How well do first-principles methods describe akimotoite (MgSiO3)?

Entropy at 300 K: calculated: PET-OMAD-S (machine-learned potential) 55.3 J/(K mol MgSiO3); DFT-PBEsol 54.7 J/(K mol MgSiO3); DFT-r2SCAN 51.95 J/(K mol MgSiO3) | expt.: 54.013 J/(mol K) (standard entropy, akimotoite, 298 K); 53.7 J/(mol K) (standard entropy, 298.15 K, thermal relaxation calorimetry)
Thermal expansion at 300 K: calculated: PET-OMAD-S (machine-learned potential) 6.787 10⁻⁶/K; DFT-r2SCAN 6.089 10⁻⁶/K; DFT-PBEsol 6.563 10⁻⁶/K | expt.: 8.13 10⁻⁶/K (298 to 876 K, X-ray cell volumes)
Density: calculated: DFT-r2SCAN 3.81 g/cm³; DFT-PBEsol 3.773 g/cm³; HSE06+D3 3.91 g/cm³; r2SCAN0 3.89 g/cm³; r2SCAN+D3(BJ) 3.853 g/cm³; DFT-PBE 3.679 g/cm³; r2SCAN+U 3.81 g/cm³; DFT (LDA) 3.882 g/cm³; DFT-HSE06 3.82 g/cm³ | expt.: 3.81 g/cm³ (ilmenite, from X-ray cell); 3.82 g/cm³ (ilmenite, single crystal)